Simulation summary

Ti2GaC (0001) contact to Zn3P2 (100)
functional: r2SCAN+rVV10 with HSE06 band edges
remark: this method failed a lab check: a barrier's change between two metals on one substrate
barrier height ΦBn: 0.76 eV
barrier height ΦBp: 0.41 eV

TlCaSCl in R3m, no. 160
functional: r2SCAN+rVV10
CBM effective mass: 1.20 m_0

Mn3Fe in P4/mmm, no. 123, (111) slab
functional: r2SCAN meta-GGA
γ_surf: 1.94 J/m2

Sr2Ag3InSb4 in P-4m2, no. 115
functional: r2SCAN+rVV10
ΔHf: -0.44 eV atom⁻¹

Cr6(P3O10)(P2O7)2 in P2_1/m, no. 11
functional: r2SCAN+U
distance to the convex hull: 54 meV/atom
mass density: 3.44 g/cm^3

L12 Pt3In in Pm-3m
functional: rev-vdW-DF2
theoretical band-gap energy: 0.00 eV
experiment: band gap = 0 eV (Cu3Au type, a metal, no gap)

La8PdSn2 in C2/m
functional: DFT (PBEsol)
ΔHf: -0.47 eV atom⁻¹

ordered In0.6Al0.4P in C2, no. 5, Ga dopant on an In site (site 1 of 2), 11.1% Ga doping
functional: DD-PBE0
theoretical largest eigenvalue gap in the neighborhood of the Fermi level: 2.213 eV
theoretical HOMO-LUMO gap: 2.213 eV
experiment: In0.6Al0.4P (alloy, P63mc): band gap = 2.23 eV (nanostructure, 300 K, photoluminescence)

Y2MgRh2 in Immm, no. 71
functional: r2SCAN meta-GGA
modulus of rigidity (G): 31.8 GPa
modulus of elasticity: 86.0 GPa
Poisson's coefficient ν: 0.35
mass density: 6.51 g/cm^3
inverse volume compressibility: 96.7 GPa
universal elastic anisotropy (AU): 0.65

SrN in C2/m
functional: r2SCAN meta-GGA
Pugh's ratio B/G: 1.52
P-wave velocity VP: 4.53 km/s
transverse speed of sound: 2.69 km/s
average sound speed v_avg: 2.97 km/s
Debye temp.: 319 K
theoretical minimum κL: 0.72 W m-1 K-1

SrSc2S4 in Cmcm, no. 63
functional: HSE06 hybrid DFT
theoretical band-gap energy: 1.84 eV

stannite-type copper zinc tin sulphide, ε_[100] = +1.5%, uniaxial
functional: r2SCAN meta-GGA
softest optical mode frequency at q = 0 (negative if unstable): 74.21 cm⁻¹

Y4PtTe3 in Cmmm
functional: r2SCAN+rVV10
density of states at the Fermi level: 0.53 per eV per atom

BiNbO4 (010)/SnNb2O6 (100) interface
functional: r2SCAN+rVV10
separation work: 1.69 J/m2
shortest nearest-neighbor distance across the interface: 2.12 Å
interfacial dipole energy: -1.55 eV

iron orthovanadate-I
functional: r2SCAN+U
largest on-site spin moment (sphere-integrated): 3.99 μB
experiment: ordered moment = 4.51 μB (for Fe, the largest of three sites, along the ellipse's major axis, at 2 K, by neutron diffraction)

ScAgAu2 in Pmmn, no. 59
functional: r2SCAN meta-GGA
ε1 at 633 nm: -6.0
imaginary part of the dielectric function at 633 nm: 11